Crystal & Symmetry & Case & Functional & Result & experimental value \\
\hline
Na2LiAlH6 & R-3 & - & r2SCAN meta-GGA & electron effective mass m$_n$* (density of states) 0.82 mₑ; effective conduction band density of states (300 K) 1.9e+19 per cm³; energy separation between the two lowest conduction bands 1.39 eV; hole effective mass m$_p$* 0.94 mₑ; hole DOS effective mass 2.4 mₑ; effective DOS N$_v$ (T = 300 K) 9.6e+19 per cm³ & - \\
Y2Ru2B2C & C2/m & - & r2SCAN meta-GGA & E$_f$ -0.57 eV atom⁻¹ & - \\
PtSrBaO$_3$ & C2/m & - & r2SCAN meta-GGA & theoretical band gap 0.88 eV & - \\
RbTlCaBr6 & P-31c & - & HSE06 hybrid DFT & theoretical smallest direct band-gap energy E$_g$,dir 2.83 eV; theoretical SOC-corrected band gap 2.70 eV; theoretical smallest same-k valence-to-conduction gap with SOC 2.70 eV & - \\
CsCl-type RuTi & - & - & PET-OMAD-S (machine-learned potential) & atomic volume 14.1 Å3/atom & volume 14.42 Å³/atom (diffraction) \\
Ni$_5$Ba$_6$O$_{15}$ & R32 & at 3 GPa & r2SCAN meta-GGA & volumetric strain -2.594 % & - \\
PuBaO$_2$ & R$\bar{3}$m & - & r2SCAN+U & worst-axis resistivity scaling figure of merit ρ$_0$ × λ 39.1 ×10⁻¹⁶ Ω m² & - \\
Mg$_2$CuRb$_3$Cl$_9$ & C2/m & - & r2SCAN+rVV10 & energy above hull (E$_{hull}$) 32 meV/atom; E$_{coh}$ 3.46 eV atom⁻¹; theoretical density 3.15 g/cm³ & - \\